At the r²SCAN level, As in place of Si at the interface of SiO2 on Si(001), graded model (1.69×10¹⁴ per cm²) (remark: a nearly equal site gives another shift; an idealized interface; this method failed its lab check) shows a ΔE_seg (bulk Si → interface) of -0.01 eV. At the r²SCAN level, monoclinic Y2GeO5 (space group P21/c, monoclinic) shows a bulk modulus B0 of 123 GPa. According to r²SCAN+rVV10, triclinic C7H5LaO7S (space group P-1, triclinic) has a C44 of 12.1 GPa, a C55 of 23.5 GPa, a C66 of 14.8 GPa, a C14 of 5.7 GPa, a C15 of 9.4 GPa and a C16 of 2.4 GPa. At the r²SCAN level, orthorhombic Ti2MnIr2AuGa2 (space group Pmm2, orthorhombic) shows a C44 of 69.4 GPa, a C55 of 91.1 GPa and a C66 of 110 GPa. According to WC, Cu3Au-type MnPt3 has a ΔEf of -0.3 eV/atom. According to r²SCAN, monoclinic Ca6CuAg3 (space group P21/m, monoclinic) has a ΔEf of -0.1 eV/atom. At the HSE12s level, tetragonal Cs3TeO4F (space group I4/mcm, tetragonal) shows a calculated direct band gap of 5.360 eV. According to r²SCAN+rVV10 shifted to the HSE06 gap, Sr2MgBi2 (space group Cmc21) has a calculated optical absorption onset relative to Eg of 0.12 eV, a lowest photon energy with direct absorption coefficient α_dir ≥ 10 μm⁻¹ of 1.98 eV, an α_direct at λ = 589 nm of 13 per μm and a photovoltaic efficiency limit of a 0.5 μm film from direct optical transitions of 28.2 %. At the r²SCAN+U and HSE06 level, rhombohedral Bi2NiGaO6 (space group R3, rhombohedral) shows a maximum longitudinal piezoelectric stress coefficient of 2.29 C/m2, a highest longitudinal piezoelectric charge constant d of 14.3 pC/N, a largest shear piezoelectric strain coefficient of 24.3 pC/N, a magnitude of the piezoelectric charge constant under hydrostatic pressure of 15.0 pC/N, a max. longitudinal piezo voltage constant g of 50.3 mV m/N and a (k_t²)_max of 11.3 %. According to HSE06+SOC, n-type conduction in tetragonal BaMgAsF (space group P4/nmm, tetragonal) has a Seebeck coefficient (1e+18 cm⁻³ doping, 600 K) of -493 μV/K, a Seebeck coefficient (1e+19 cm⁻³ doping, 600 K) of -298 μV/K and a Seebeck coefficient (1e+20 cm⁻³ doping, 600 K) of -129 μV/K. At the r²SCAN+rVV10 level, orthorhombic Al3PSe3 (space group Pmm2, orthorhombic) shows a volume per atom of 23 Å³/atom. At the HSE06 level, the monoclinic RbCuCl3 (001) surface (space group C2/c, monoclinic) (outermost layer Cl, subsurface Cu, from the bulk band edges) shows a conduction band minimum below the vacuum level of 5.6 eV. At the HSE06 level, the S_{Si}–Sn_{Si} pair in diamond cubic Si shows a binding energy of the complex for S_{Si} (q = +2) + Sn_{Si} (q = 0) -> (S_{Si}-Sn_{Si}) (q = +2) (positive if bound) of 0.45 eV, a binding energy of the complex for S_{Si} (q = +1) + Sn_{Si} (q = 0) -> (S_{Si}-Sn_{Si}) (q = +1) (positive if bound) of 0.37 eV and a binding energy of the complex for S_{Si} (q = 0) + Sn_{Si} (q = 0) -> (S_{Si}-Sn_{Si}) (q = 0) (positive if bound) of 0.32 eV. According to SCAN, tetragonal Pd5AuIn4 (space group P4/mmm, tetragonal) has a near-Fermi-level density of states (DOS, window half-width ≈ 0.2 eV) of 0.332 states/eV per atom. At the r²SCAN level, monoclinic NaGeH3 (space group P21/m, monoclinic) shows a static relative permittivity of 9. According to r²SCAN+rVV10 shifted to the HSE06 gap, CsI4 (space group P21/c) has a zero-frequency electronic refractive index of 2.43, an optical dielectric constant of 5.91, a refractive index at 589 nm of 2.91, a long-wavelength refractive-index anisotropy of 0.911, a double refraction for 589 nm light of 1.503 and a lowest photon energy with direct absorption coefficient α_dir ≥ 1 μm⁻¹ of 2.53 eV. At the r²SCAN+rVV10 level, InTe (space group R3m) shows a pressure shift rate of the highest-frequency vibrational mode of 5.2 cm-1/GPa, a γi of the highest-frequency mode of 0.53, a minimum phonon Gruneisen parameter with a low-frequency cutoff of 50 cm-1 of 0.4 and a bulk modulus (K) of 21 GPa. In experiments on InTe (I4/mcm), the bulk modulus is 28.7 GPa (high-pressure diffraction). According to r²SCAN, rhombohedral Ga2PSb (space group R3m, rhombohedral) ((0001) biaxial strain, ε = -2.4%) has a lattice parameter along the a axis of 4.003 Å, a cell parameter along the c axis of 40.66 Å, a calculated density of 5.159 g/cm^3, an average nearest-neighbor distance of 2.435 Å, a minimum first-shell coordination distance d_min of Sb of 2.539 Å and a longest Sb–neighbour distance in the first coordination sphere of 2.646 Å. According to vdW-DF-cx, tetragonal Cs2AsCl5 (space group I4mm, tetragonal) has a ΔEf of -1.6 eV/atom. At the r²SCAN level, tetragonal NiZn4 (space group I4/m, tetragonal) shows a bare intraband plasma frequency ħω_p of 6.47 eV, a minimum unscreened plasma energy over polarizations of 6.34 eV, an energy of the lowest plasmon mode of 13.16 eV, a plasmonic quality factor −ε1/ε2 at 633 nm of 0.28, a solar absorptivity of the opaque material of 31 % and a luminous transmittance of a 10 nm thick film of 16 %. At the r²SCAN+U and HSE06 level, orthorhombic Ag2FeF5 (space group Immm, orthorhombic) shows a highest infrared-active longitudinal optical mode frequency of 579 cm^-1. At the r²SCAN level, a-La–Ti–Si–O (13.9 at.% La, 13.2 at.% Ti, 8.6 at.% Si and 64.3 at.% O) (remark: a learned potential made the glass) shows a static dielectric constant of 19.749. According to r²SCAN+rVV10, rhombohedral CsRb2LaCl6 (space group R3, rhombohedral) (remark: has imaginary modes) has a softest phonon mode frequency (negative if unstable) of -14 cm^-1, a highest phonon frequency ω_max of 252 cm^-1 and a highest longitudinal-optic mode frequency at the Brillouin zone centre of 252 cm^-1. At the r²SCAN level, cubic NbCoRhCu (space group F-43m, cubic) shows an occupation n_4d per Nb atom of 4.3, a mean energy of the filled niobium 4d states measured from the Fermi level of -2.98 eV, an occupation n_3d per Co atom of 7.8, a mean energy of the filled cobalt 3d states measured from the Fermi level of -2.06 eV, an occupation n_4d per Rh atom of 8.3 and a mean energy of the filled rhodium 4d states measured from the Fermi level of -3.14 eV.